DFT results

Task: estimate the r²SCAN+rVV10 result for Fr2LiAcCl6 (Fm-3m).
Answer: electron band mass 0.36 m0

Q: What does r2SCAN meta-GGA give for HfZr4O (C2/c)?
A: The DOS at E_F is 0.49 per eV per atom.

Task: estimate the r2SCAN meta-GGA result for HfFeSi3 (Pnma).
Answer: E_f -0.4 eV per atom

Task: estimate the r2SCAN meta-GGA result for the YNi2Al3(10-10) surface (P6/mmm) (half a layer of Al termination above Ni).
Answer: surface energy σ 1.8 J m⁻²

Q: What does r²SCAN+rVV10 give for a-Y2O3-SiO2-TiO2-HfO2 (molar ratio 37:37:16.4:9.6) (remark: a learned potential made the glass)?
A: The phonon heat capacity C_v(500 K) in the harmonic approximation is 0.585 J/(g K) and the phonon heat capacity C_v(600 K) in the harmonic approximation is 0.608 J/(g K).

Q: What does r²SCAN with spin–orbit coupling give for Na2Mn2O3 (P4_32_12)?
A: The magnetic anisotropy energy density is -0.30 MJ/m³ and the magnetocrystalline anisotropy energy is -0.090 meV per magnetic atom.

Q: What does r²SCANh give for Sr4Ge3O10 (Cmce)?
A: The E_f is -2.5 eV per atom.

Task: estimate the r2SCAN meta-GGA result for Hf6MnZn5 (Immm).
Answer: density of states at the Fermi energy including spin-orbit interaction 0.40 per eV per atom and spin-orbit-corrected cohesive energy E_coh 4.11 eV per atom

Q: What does r²SCAN and r²SCAN+rVV10 give for C4H12AgNS5 (Cc) (remark: signs depend on the cell's orientation)?
A: The electro-optic coefficient r33 is -3.52 pm/V, the electro-optic coefficient r31 is 2.67 pm/V, the electro-optic coefficient r53 is 2.22 pm/V, the electro-optic coefficient r11 is 1.96 pm/V, the electro-optic coefficient r23 is -1.20 pm/V and the electro-optic coefficient r21 is 0.69 pm/V.

Task: estimate the r2SCAN meta-GGA result for BaZnInGa2 (Imm2).
Answer: position of the reflectivity dip 520 nm and R_min at the reflectivity dip 54 %

Task: estimate the r2SCAN meta-GGA result for Ca4Ag5Sn3 (Cm).
Answer: atomic volume 24 Å3/atom

Q: What does r²SCAN+rVV10 with HSE06 band edges give for Pn-3m Cu2O(111) on P-3m1 HfS2(0001)?
A: The valence band discontinuity ΔE_v (positive if higher in Cu2O) is 0.880 eV and the conduction band discontinuity ΔE_c (positive if higher in Cu2O) is 0.986 eV.

Task: estimate the r2SCAN meta-GGA result for DyCuOSe (P4/nmm) (remark: 4f levels left out).
Answer: theoretical direct band gap 1.73 eV

Q: What does r2SCAN meta-GGA give for LaYSc (P4/nmm)?
A: The worst-axis ρ_0λ is 115 ×10⁻¹⁶ Ω m².

Task: estimate the r2SCAN meta-GGA result for CaRhIr2Al4 (R-3m).
Answer: interband ε_2 at 3 eV 10 and interband ε_2 at 5 eV 5.2

Task: estimate the r²SCAN+DMFT at 600 K with a fixed double counting result for CrB2 (I4_1/amd) (double counting: fixed, bands: r2scan, kelvin: 600).
Answer: magnetic-ion PDOS normalized to the total DOS at the poorer DMFT gap edge (0 when the gap is absent or determined by a wide band) 0.00 %

Q: What does r²SCAN+U give for NaMn2Mo2O10H3 (C2/m)?
A: The modulus of the manganese nuclear quadrupole coupling e²Qq/h is 21.4 MHz, the max. NQR freq. (Mn) is 6.03 MHz, the main component V_zz of the EFG tensor at Mo is -3.48 ×10²¹ V/m², the Mo quadrupolar asymmetry parameter η_Q is 0.65, the modulus of the molybdenum nuclear quadrupole coupling e²Qq/h is 1.85 MHz and the max. NQR freq. (Mo) is 0.519 MHz.

Q: What does r²SCAN and r²SCAN+rVV10 give for CaAu2F12 (C2)?
A: The low-frequency dielectric constant is 4.

Q: What does HSE06 hybrid DFT give for N_i migration in Al2O3 (C2/m) (θ-phase, q = -1)?
A: The migration energy along [0 1 0] is 1.14 eV.

Q: What does r2SCAN meta-GGA give for SmN (P6_3mc) (remark: without LO-TO splitting)?
A: The maximum zone-center phonon frequency (no LO-TO splitting) is 416 cm^-1.
Measurements on SmN (rock salt, Fm-3m) find a highest zone-centre phonon of 242 cm⁻¹ (film, 300 K, infrared reflection and transmission).

Task: estimate the GGA-PBEsol result for a Tl atom occupying an In lattice site in InGaAlSb3 (P2) (1 of 4 replaced).
Answer: substitutional energy 0.6 eV

Q: What does MACE-MPA-0 (machine-learned potential) give for TiCoGe (P-62m)?
A: The B_0 is 181 GPa.

Task: estimate the r²SCAN+rVV10 result for the Tb6FeSb2(10-10) surface (P-62m) (Tb termination above Sb).
Answer: E_vac − E_F 3.2 eV

Q: What does HSE06+D3(BJ) give for Se (P3_121)?
A: The theoretical largest energy gap near the Fermi level is 1.153 eV and the theoretical HOMO-LUMO gap is 1.153 eV.
When Se (P3121) is measured, the band gap is 1.74 eV.